DFT results

We ran derived from r²SCAN and from the RPA on formation and cohesion (on r²SCAN's orbitals) on defect chalcopyrite HgGa2S4 (I-4) and found that its RPA formation energy minus that of the density functional is -0.023 eV per atom.
In the lab, La2S3 (phase not stated) shows a band gap of 2.8 eV. We ran r²SCAN with spin–orbit coupling on La2S3 (P21/m) and found that its electronic band gap at the r2SCAN+SOC level is 1.56 eV.
We ran r²SCAN with spin–orbit coupling on hole carriers in MgCaGe$_{2}$O$_{6}$ (C2/c, No. 15) and found that its Seebeck coefficient at room temperature and a carrier concentration of 1e+18 cm⁻³ is 679 μV/K, its Seebeck coefficient at room temperature and a carrier concentration of 1e+19 cm⁻³ is 481 μV/K, its Seebeck coefficient at room temperature and a carrier concentration of 1e+20 cm⁻³ is 287 μV/K and its Seebeck coefficient at room temperature and a carrier concentration of 1e+21 cm⁻³ is 118 μV/K.
We ran DFT (r2SCAN) on Ta$_{3}$TiC (Amm2, No. 38) and found that its ρ$_{calc}$ is 12.78 g/cm^3, its ΔE vs. competing phases is 146 meV atom⁻¹, its crystal binding energy relative to isolated atoms is 7.53 eV per atom and its DOS at E$_{F}$ is 0.78 per eV per atom.
When Ag$_{2}$NaF$_{6}$ (C2/c, No. 15) is calculated with hybrid DFT (HSE06), the net spin moment is 0.00 μ_B/atom.
We ran r²SCAN+rVV10 on P4/nmm LaOF(001) on Pnma LaAsTe(001) and found that its ideal work of separation (W$_{sep}$) is 1.25 J m⁻², its shortest interatomic distance across the interface is 2.34 Å and its dipole-induced potential shift at the interface is -0.04 eV.
When Sr$_{2}$TeBr$_{2}$ (C2/m, No. 12) is calculated with r²SCAN0, the calculated VBM–CBM gap is 4.57 eV.
When Zn$_{3}$Cd$_{4}$MgS$_{8}$ (P3m1, No. 156) (-1.6% uniaxial strain along [0001]) is calculated with DFT (r2SCAN), the average electron effective mass is 0.20 m_0.
Experimentally, Mn2ZnO4 (I41/amd) has a refractive index of 2.35 (at 589 nm, middle principal value). We ran r²SCAN+U shifted to the HSE06 gap on Mn$_{2}$ZnO$_{4}$ (Cm, No. 8) and found that its static refractive index n(0) is 2.27, its high-frequency relative permittivity is 5.17, its real part of the complex refractive index at 589 nm is 2.47, its birefringence Δn at long wavelengths is 0.119, its birefringence Δn at 589 nm is 0.190 and its direct optical absorption onset E$_{onset}$ at 1 μm⁻¹ is 2.32 eV.
We ran DFT (r2SCAN) on Nb2RhGa3 (P63/mmc) and found that its V/N is 15.2 Å3/atom.
We ran rev-vdW-DF2 on ordered ZrTaSe0.5S0.5Te3 (P3m1, #156) (2/2 superlattice) and found that its ΔH$_{f}$ is -0.75 eV per atom.
When a neutral Sr-on-Pb antisite in SrYPb6 (Fm-3m) (32-atom cell) is calculated with DFT (r2SCAN), the D(E) averaged from about 0.4 eV below to about 0.4 eV above E$_{F}$ is 0.432 states/eV per atom.
We ran r²SCAN with HSE06 band edges on a film of TiC on H-terminated diamond (100) (remark: this method failed its lab check) and found that its electron barrier height is 4.92 eV and its hole barrier height is 0.38 eV.
We ran DFT (r2SCAN) on Ta$_{4}$Hf$_{2}$C$_{3}$P$_{3}$ (C2/c, No. 15) and found that its maximum ρλ over the transport axes is 26.4 ×10⁻¹⁶ Ω m².
When BiAu$_{3}$Mg$_{2}$ (P4/mmm, No. 123) is calculated with DFT (r2SCAN), the abs. cross section per particle volume (small sphere in water, 400–700 nm) is 12 μm²/μm³ and the abs. cross section per particle volume (small sphere in water, 700–1350 nm) is 3.0 μm²/μm³.
When As$_{S}$ in In$_{4}$CdAs$_{4}$S (R3m, No. 160) is calculated with DD-RSH-CAM, the ε(0/-1) − E$_{v}$ is 0.04 eV and the E$_{c}$ − ε(0/-1) is 0.52 eV.
We ran DFT (r2SCAN) on CsAs3O8 (C2/c) (at 600 K) and found that its lattice thermal conductivity along the a axis within a single 100 nm grain is 1.2 W m⁻¹ K⁻¹, its intragrain lattice thermal conductivity along b for a grain size of 100 nm is 1.2 W m⁻¹ K⁻¹ and its intragranular κ$_{lat}$ along the c axis (grain size 100 nm) is 1.8 W m⁻¹ K⁻¹.
When Co3O2(BO3) (Pbam) is calculated with r²SCAN+U, the B-site V$_{zz}$ is 2.59 ×10²¹ V/m², the EFG asymmetry (B) is 0.09, the magnitude of C$_{Q}$(B) is 2.55 MHz and the highest NQR transition frequency for B is 1.28 MHz.
When Cu$_{4}$MgCaSr$_{2}$Sb$_{4}$ (C2/m, No. 12) is calculated with PET-OMAD-S (machine-learned potential), the V/N is 22.8 Å3/atom.
We ran DFT-PBEsol on SnPt$_{3}$Y$_{3}$ (Cmcm, No. 63) (remark: without LO-TO splitting) and found that its ω$_{max}$(Γ) is 182 cm⁻¹.
We ran DFT (r2SCAN) on Hf3UC4 (R-3m, No. 166) and found that its bulk elastic modulus is 226 GPa.
We ran WC on Ru2PtAl3 (Cmmm) and found that its calculated VBM–CBM gap is 0.00 eV.
When La3Ir2PdSn3 (P-62m) is calculated with DFT (r2SCAN), the V/N is 23.3 Å3/atom.
We ran DFT (r2SCAN) on Pd3Ag2Au6 (C2/m) and found that its C$_{44}$ is 57.9 GPa, its C$_{55}$ is 34.2 GPa, its C$_{66}$ is 50.6 GPa, its C$_{15}$ is -15.1 GPa, its C$_{25}$ is -2.1 GPa and its C$_{35}$ is 15.0 GPa.
We ran PET-OMAD-S+D3(BJ) (machine-learned potential) on CaMgSbCl (R-3m) and found that its V/N is 25.3 Å3/atom.
When Bi2NiRuO8 (Cmmm) is calculated with hybrid DFT (HSE06), the largest absolute integrated magnetization in any Ni atomic sphere is 1.68 μ_B and the largest absolute integrated magnetization in any Ru atomic sphere is 1.23 μ_B.
We ran DFT-PBEsol on GaTi$_{2}$N MAX phase and found that its calculated VBM–CBM gap is 0.00 eV.
When LaAg2Al (Pnma) is calculated with DFT (r2SCAN), the maximum ρλ over the transport axes is 31.7 ×10⁻¹⁶ Ω m².
When CuAu$_{2}$Ti (P4mm, No. 99) is calculated with PBEsol+SOC, the calculated VBM–CBM gap is 0.00 eV.
We ran HSE12s on Pd$_{2}$PtMg (P4/mmm, No. 123) (+2% biaxial strain in the (001) plane) (remark: without LO-TO splitting) and found that its ω$_{max}$(Γ) is 252 cm⁻¹.
We ran r²SCAN with HSE06 band edges on Mn$_{Sn}$ in chalcopyrite SnZnP$_{2}$ (I-42d, No. 122) and found that its zero-phonon line energy E$_{ZPL}$ for capture of a hole by the defect with charge -2 is 0.91 eV, its reorganization energy for hole capture by the q = -2 defect is 0.08 eV, its peak emission energy E$_{em}$ for hole capture at charge -2 (if radiative) is 0.83 eV and its emission bandwidth at room temperature for hole capture by a center of charge -2 is 0.15 eV.
Experiment gives In2O3 (Ia-3) a band gap of 2.7 eV (cubic bixbyite, single crystal, photoemission). When bixbyite In$_{2}$O$_{3}$ (Ia-3, No. 206) is calculated with optB86b-vdW, the calculated VBM–CBM gap is 1.03 eV.